Q: What does r2SCAN meta-GGA give for orthorhombic CaIr2Ge4 (Pnma)?
A: The EFG tensor eigenvalue Vzz for Ca is 1.58 ×10²¹ V/m², the (Vxx − Vyy)/Vzz at the Ca site is 0.48, the unsigned quadrupole coupling constant (QCC) of Ca is 1.56 MHz and the highest ν_NQR(Ca) is 0.326 MHz.

Q: What does HSE06 hybrid DFT give for tetragonal CuInSiS4 (I-4) (with the lattice vectors of CuInSiSe4)?
A: The calculated energy gap is 2.27 eV.

Task: estimate the HSE06 hybrid DFT result for orthorhombic KRbMnF5 (Pmmm).
Answer: bulk modulus K 23 GPa

Task: estimate the r²SCAN with HSE06 band edges result for a substitutional nitrogen impurity at the oxygen site in rhombohedral silver tantalate (R-3c) (chemical potential limit: equilibrium with host decomposition phases) (remark: further charges may be stable).
Answer: formation energy in the -1 charge state with the Fermi level at the valence band maximum 6.66 eV

Task: estimate the r2SCAN meta-GGA result for YZn6Ga2 (P4/mmm).
Answer: reflectivity for light of wavelength 450 nm 62 %, reflectivity for light of wavelength 550 nm 63 %, reflectivity for light of wavelength 633 nm 69 % and reflectivity for light of wavelength 650 nm 69 %

Q: What does r²SCAN with HSE06 band edges give for a calcium vacancy in monoclinic LaCOB (Cm) (on the 4b lattice site at 0.13, 0.32, 0.34) (remark: further charges may be stable)?
A: The ZPL of the conduction-band-to-defect transition (initial charge state -1) is 3.98 eV, the reorganization energy for electron capture by the q = -1 defect is 1.14 eV, the average phonon energy for electron capture in charge state -1 is 88 meV, the lower bound on the Huang–Rhys factor S for electron capture in charge state -1 is 13.0, the classical NMP barrier (e⁻ capture, initial charge state -1) is 1.76 eV and the emission peak energy for radiative electron capture in charge state -1 is 2.84 eV.

Q: What does DD-RSH-CAM give for a substitutional indium impurity at the zinc site in tetragonal CuZn2AlTe4 (I-42m)?
A: The (+/-) charge transition level above the VBM is 1.93 eV and the (+/-) charge transition level below the CBM is 0.81 eV.

Q: What does r²SCAN+SOC give for tetragonal In3AuBi4 (I-42m) (with the lattice vectors of In3AuSb4)?
A: The calculated energy gap is 0.00 eV.

Task: estimate the r²SCAN+rVV10 result for RbHgZnCl5 (C2/c).
Answer: EFG tensor eigenvalue Vzz for Rb 3.09 ×10²¹ V/m², (Vxx − Vyy)/Vzz at the Rb site 0.23, unsigned quadrupole coupling constant (QCC) of Rb 9.98 MHz, highest ν_NQR(Rb) 5.04 MHz, EFG tensor eigenvalue Vzz for Zn -1.25 ×10²¹ V/m² and (Vxx − Vyy)/Vzz at the Zn site 0.73

Q: What does r²SCAN+rVV10 give for BiCdSe2I (C2/m)?
A: The nearest-neighbour bond length d(Bi–Se) is 2.72 Å, the nearest-neighbour bond length d(Cd–Se) is 2.72 Å and the nearest-neighbour bond length d(Cd–I) is 2.95 Å.

Q: What does r²SCANh give for Ba16HfZr12Ti3O48 (I4mm)?
A: The cell volume per atom is 14.3 Å³ per atom.

Task: estimate the r²SCAN + SOC result for electrons in BaPd2P4 (I4/mmm) (remark: The undoped crystal's own electrons and holes change the coefficient by 10 μV/K or more up to 10²¹ per cm³ at 300 K, up to 10²¹ at 600 K and up to 10²¹ at 900 K, and the second set's often at heavier doping and lower temperature too. Those values, of which some even have their sign reversed, hang on the overlap, and on giving electrons and holes the same relaxation time. r2SCAN can close a real gap. HSE06 gives these bands no gap).
Answer: Seebeck coefficient at 600 K and a carrier concentration of 1e+18 cm⁻³ 32 μV/K, Seebeck coefficient at 600 K and a carrier concentration of 1e+19 cm⁻³ 32 μV/K, Seebeck coefficient at 600 K and a carrier concentration of 1e+20 cm⁻³ 32 μV/K and Seebeck coefficient at 600 K and a carrier concentration of 1e+21 cm⁻³ 10 μV/K

Task: estimate the r2SCAN meta-GGA result for Nb8PdGe2Sb4 (I-42m).
Answer: Nb 4d partial density of states at the Fermi level per eV per Nb atom 0.77, Pd 4d partial density of states at the Fermi level per eV per Pd atom 0.22, Ge 4s partial density of states at the Fermi level per eV per Ge atom 0.026, Ge 4p partial density of states at the Fermi level per eV per Ge atom 0.12, Sb 5s partial density of states at the Fermi level per eV per Sb atom 0.011 and Sb 5p partial density of states at the Fermi level per eV per Sb atom 0.12

Task: estimate the r2SCAN meta-GGA result for orthorhombic Ca5PdAg2 (Pbam).
Answer: hyperbolic bandwidth 0.00 eV and interband ε2 averaged over 800–2500 nm 37

Q: What does r²SCAN+rVV10 give for Cd2TeS (P3m1)?
A: The E_above_hull is 52 meV per atom, the cohesive energy (E_coh) is 2.66 eV per atom, the crystal density is 5.39 g/cm3 and the SOC-corrected formation energy is -0.594 eV per atom.

Q: What does r²SCAN+rVV10 give for triclinic C6H9ClN2 (P-1)?
A: The m*h (4° off [10−1]) is 1.5 mₑ, the m*h (15° off [1−11]) is 4.1 mₑ and the m*h (23° off [110]) is 4.5 mₑ.

Task: estimate the r2SCAN meta-GGA result for rhombohedral Sc4ZnGa3 (R-3m).
Answer: nearest-neighbour bond length d(Sc–Ga) 2.83 Å and nearest-neighbour bond length d(Sc–Zn) 2.89 Å

Task: estimate the r²SCAN+rVV10 result for tetragonal GeO2 (100) on top of CdTe (110).
Answer: ideal work of separation (W_sep) 0.328 J/m2, shortest nearest-neighbour distance across the interface 2.47 Å and interface dipole Δ 0.527 eV

Q: What does r²SCAN+rVV10 give for trigonal Sn2SiTe6 (P-31m)?
A: The formation energy is -0.03 eV per atom.

Q: What does SCAN+rVV10 give for trigonal Ti2ZrS5Se (P3m1)?
A: The cell volume per atom is 21.0 Å³ per atom.

Q: What does r²SCAN shifted to the HSE06 gap give for fresnoite-type barium titanium germanate (P4bm)?
A: The photon energy at which the direct absorption coefficient reaches 1 μm⁻¹ is 5.69 eV, the calculated absorption onset energy minus bandgap is 0.09 eV, the photon energy at which the direct absorption coefficient reaches 10 μm⁻¹ is 6.11 eV, the direct absorption coefficient at 589 nm is 0.00 per μm and the theoretical maximum power conversion efficiency of a 0.5 μm thick solar cell from direct absorption is 0.0 %.

Q: What does PET-OMat-S (machine-learned potential) give for rhombohedral TiSn3S7Se (R3m)?
A: The formation energy is -0.56 eV per atom.

Task: estimate the r²SCAN + SOC result for n-type conduction in orthorhombic ordered Mg0.5Hg0.5Te (Pmn21).
Answer: (S²σ/τ)_max at room temperature 1.3 ×10¹⁰ W/(m K² s), (S²σ/τ)_max at T = 600 K 3.4 ×10¹⁰ W/(m K² s) and (S²σ/τ)_max at T = 900 K 8.3 ×10¹⁰ W/(m K² s)

Q: What does an estimate of Ce³⁺'s light (r²SCAN+U ΔSCF and a learned potential's force constants) give for monoclinic Sr2Mg(BO3)2 (C2/m)?
A: The estimated Stokes shift for trivalent cerium is 0.70 eV and the estimated spectral width of each of the two luminescence bands of trivalent cerium at room temperature is 335 meV.

Task: estimate the r2SCAN meta-GGA result for monoclinic Tl2RuW3O12 (C2/m).
Answer: electron density-of-states effective mass 2.6 mₑ, effective density of states for electrons at room temperature 1.1e+20 cm^-3, spacing of the two lowest conduction bands in the spin channel of the CBM 0.03 eV, mh* 8.1 mₑ, hole DOS mass mdh 9.2 mₑ and effective density of states in the valence band at room temperature 7e+20 cm^-3

Task: estimate the r²SCAN+rVV10 shifted to the HSE06 gap result for monoclinic Cs2MnNp2S6 (C2/m).
Answer: RI (long-wavelength limit) 2.24, clamped-ion dielectric permittivity ε(∞) 5.02, real part of the complex refractive index at 589 nm 2.50, optical anisotropy Δn in the long-wavelength limit 0.241, birefringence value (Δn) at λ = 589 nm 0.550 and photon energy at which the direct absorption coefficient reaches 1 μm⁻¹ 2.21 eV

Q: What does r2SCAN meta-GGA give for orthorhombic LaAu (Pnma)?
A: The calculated energy gap is 0.00 eV.

Task: estimate the r²SCAN+rVV10 result for trigonal TlPbScCl6 (P-31c).
Answer: electron density-of-states effective mass 15 mₑ, effective density of states for electrons at room temperature 1.4e+21 cm^-3, energy separation between the two lowest conduction bands 0.00 eV, mh* 1.5 mₑ, hole DOS mass mdh 1.6 mₑ and effective density of states in the valence band at room temperature 5e+19 cm^-3

Q: What does MACE-MPA-0 (machine-learned potential) give for the (001) surface of Mg3Pd3Ga2 (Cmcm) (19.6 Å film)?
A: The surface formation energy is 0.90 J/m2.

Task: estimate the r2SCAN meta-GGA result for rhombohedral Ba2Ca2Zn3As3F5 (R-3m).
Answer: cell volume per atom 19.7 Å³ per atom

Q: What does r2SCAN meta-GGA give for tetragonal La2Pd4AgAl3 (P-4m2)?
A: The mean Bader effective charge QB of La is 1.60 e, the mean Bader effective charge QB of Pd is -1.71 e, the mean Bader effective charge QB of Ag is -0.36 e and the mean Bader effective charge QB of Al is 1.34 e.

Q: What does HSE06 hybrid DFT give for orthorhombic Ba2MnNpS5 (Cmc21)?
A: The calculated energy gap is 2.20 eV.